DFT results

| crystal | space group | case | experimental value | functional | result |
|---|---|---|---|---|---|
| K2NaBiF6 | P21/c | - | - | r²SCAN | electron density of states mass 2.7 m_e; effective density of conduction states at 300 K 1.1e+20 per cm³; distance to the next conduction band 0.00 eV; hole mass 11 m_e; hole density of states mass 21 m_e; effective density of valence states at 300 K 2.4e+21 per cm³ |
| orthorhombic Sc3Ir4Al | Pmmm, #47 | - | - | r²SCAN | elastic constant (C44) 93.3 GPa; elastic constant (C55) 105 GPa; elastic constant (C66) 102 GPa |
| orthorhombic Ag3SeF2 | Immm, #71 | - | - | r²SCAN | bulk modulus 71 GPa |
| hexagonal InGaO3 | P6_3/mmc, #194 | - | InGaO3 (β-Ga2O3 type, C2/m): band gap = 3.3 eV (approximate) | GW (G₀W₀@r2SCAN) | theoretical least direct gap 3.94 eV; quasiparticle weight at valence top 0.77; quasiparticle weight at conduction bottom 0.84; theoretical band gap with spin-orbit coupling 3.64 eV; theoretical least direct gap with spin-orbit coupling 3.94 eV |
| monoclinic Sr2Sb2O2S3 | C2/m, #12 | electrons in the conduction band | - | r2SCAN + SOC | highest power factor over relaxation time (300 K) 12 ×10¹⁰ W/(m K² s); highest power factor over relaxation time (600 K) 28 ×10¹⁰ W/(m K² s); highest power factor over relaxation time (900 K) 42 ×10¹⁰ W/(m K² s) |
| hexagonal PrMg2Cu9 | P6_3/mmc, #194 | - | - | r²SCAN | plasma frequency 3.90 eV; rms Fermi velocity 4.53 ×10⁵ m/s; resistivity times mean free path 16.0 ×10⁻¹⁶ Ω m²; lowest plasma frequency 3.28 eV; highest plasma frequency 4.91 eV; resistivity times mean free path along best axis 10.5 ×10⁻¹⁶ Ω m² |
| hexagonal Mg3PtGa3Ge2 | P-62m, #189 | - | - | HSE06 | lowest optical phonon at the zone centre (negative if imaginary) 86.84 cm⁻¹ |
| Ni2HfGa | Fm-3m | - | - | r²SCAN | plasma energy 4.4 eV; root mean square Fermi speed 0.39 ×10⁶ m/s; coupling weighted logarithmic mean phonon energy 8.7 meV; coupling weighted root mean square phonon energy 12 meV; lambda times mean square phonon energy 130 meV²; phonon energy below which half of lambda lies 7.8 meV |
| K2HgO2 (001) on a BaSrTi2O6 (110) [perovskite (100)] substrate | - | - | - | r2SCAN+rVV10 | work of separation 1.83 J/m²; shortest distance across 2.11 Å; interface dipole -4.19 eV |
| monoclinic NiRhCu2 | C2/m, #12 | - | - | r²SCAN | permittivity at 633 nm (ε1) -12; permittivity at 633 nm (ε2) 20 |
| Y4SbP2Se | P2/m | on the lattice of Y4AsP2Se | - | MACE-MPA-0 (machine-learned potential) | lowest optical phonon at the zone centre (negative if imaginary) 82.87 cm⁻¹ |
| orthorhombic Ba2SrCa7 | Cmmm, #65 | - | - | r²SCAN | magnetisation 0.005 T; spin polarisation at Fermi level -8 % |
| calcite-type scandium borate | - | Si-for-B substitution | - | DD-RSH-CAM | transition level above valence band (+1/0) 6.13 eV; transition level below conduction band (+1/0) 2.25 eV; transition level above valence band (0/-1) 6.34 eV; transition level below conduction band (0/-1) 2.05 eV |
| InSe2 | C2/m | - | - | HSE06+D3(BJ) | theoretical band gap 0.90 eV |
| Er3Ni7B2 | P63/mmc | - | volume = 13.11 Å³/atom (diffraction) | r²SCAN | volume 12.8 Å³ per atom |
| monoclinic BaGaWO5 | C2/c, #15 | - | - | r2SCAN+U | field gradient Vzz (Ba) 17.8 ×10²¹ V/m²; field gradient's asymmetry (Ba) 0.16; quadrupole coupling size (Ba) 102 MHz; highest NQR line (Ba) 51.1 MHz; field gradient Vzz (Ga) 2.92 ×10²¹ V/m²; field gradient's asymmetry (Ga) 0.26 |
| orthorhombic Ta5Nb2W | Pbam, #55 | - | - | r²SCAN | width of hyperbolic range 0.00 eV; mean interband ε2 from 800 to 2500 nm 60 |
| hexagonal Zr2SnN | P6_3/mmc, #194 | - | - | r²SCAN | nearest neighbours (Zr–N) 2.28 Å; nearest neighbours (Zr–Sn) 3.07 Å |
| tetragonal CdPb4S5 | I4/mmm, #139 | - | - | PBEsol | volume 24.7 Å³ per atom |
| tetragonal magnesium tetraphosphide (MgP4) | P4_12_12, #92 | - | - | r²SCAN | elastic constant (C11) 103 GPa; elastic constant (C12) 43.0 GPa; elastic constant (C13) 37.4 GPa; elastic constant (C33) 131 GPa; elastic constant (C44) 44.8 GPa; elastic constant (C66) 49.1 GPa |
| tetragonal LaHf2Al4 | I4/mmm, #139 | - | - | PBEsol | lowest optical phonon at the zone centre (negative if imaginary) 64.45 cm⁻¹ |
| rhombohedral bismuth | R-3m, #166 | +1.5% strain along the [11-20] axis, no transverse cell relaxation | unstrained Bi (R-3m): smallest direct gap = 0.01 eV (semimetal, gap at L point, approximate) | HSE06 | theoretical band gap 0.00 eV |
| rhombohedral chromium(III) fluoride (CrF3) | R-3c, #167 | 2p3/2 core orbital of chromium | - | HSE06 | binding energy from the valence band top 574.38 eV |
| tetragonal SrCuTeF | P4/nmm, #129 | native F interstitial | - | r2SCAN with HSE06 band edges | transition level above valence band (0/-1) 0.08 eV; transition level below conduction band (0/-1) 2.46 eV |
| FeAl3Si2 | Pbcn | (001) surface, ending in half a plane of Al over Al and Si | - | r²SCAN | tensile surface stress averaged over directions 1.6 N/m |
| trigonal GeSiO4(01-12) slab | P3_121, #152 | - | - | r²SCAN | surface ionization energy 8.32 eV |
| RbBiGeS4 | P21/c | - | - | r2SCAN+rVV10 | electron mass (at 9° from a) 0.38 m_e; electron mass (along b) 0.50 m_e; electron mass (at 9° from the normal to the ab plane) 3.8 m_e |
| orthorhombic Ba2CuNiGe6 | Amm2, #38 | - | - | MACE-MPA-0 (machine-learned potential) | lowest optical phonon at the zone centre (negative if imaginary) 66.27 cm⁻¹ |
| tetragonal Mn3Pt12Sb | P4/mmm, #123 | - | - | r²SCAN | mean Bader charge (Mn) 1.13 e; mean Bader charge (Pt) -0.37 e; mean Bader charge (Sb) 1.05 e |
| rhombohedral LuBiO3 | R3c, #161 | - | - | PBEsol | formation energy -2.40 eV per atom |
| tetragonal La2Ag2O2TeS | P4mm, #99 | - | - | r²SCAN | formation energy -2.16 eV per atom |
| tetragonal strontium carbide | I4/mmm, #139 | - | - | HSE06+D3 | theoretical band gap 2.84 eV |